First-principles data

Q: What does r2SCAN+rVV10 shifted to the HSE06 gap give for Br<sub>5</sub>Ga<sub>2</sub>LiMg [Cmc2<sub>1</sub>, orthorhombic]?
A: The real part of the refractive index for E ∥ a at 589 nm is 2.23, the refractive index along the b axis at 589 nm is 2.22 and the refractive index n in the crystallographic c direction at λ = 589 nm is 2.17.

Q: What does DFT (PBEsol) give for LiO [P-62m, hexagonal] (3 GPa) (remark: without LO-TO splitting)?
A: The top zone-centre optical mode is 917 cm⁻¹.
In experiments on LiO (P63/mmc) at ambient pressure, the highest zone-centre phonon is 790 cm⁻¹ (powder, Raman).

Task: estimate the HSEsol result for LaPtSn [P-6m2, hexagonal] (biaxially strained by -1.2% in the (11-20) plane).
Answer: V/N 23.9 Å³/atom
In experiments on unstrained LaPtSn (Pnma), the volume is 23.63 Å³/atom (diffraction).

Q: What does r2SCAN meta-GGA give for a neutral vacancy on the nickel sublattice (V<sub>Ni</sub>) in shandite-type Ni<sub>3</sub>S<sub>2</sub>Sn<sub>2</sub> (Ni-rich conditions)?
A: The unrelaxed defect formation energy is 0.73 eV and the change in net magnetic moment is 0.0 μ_B.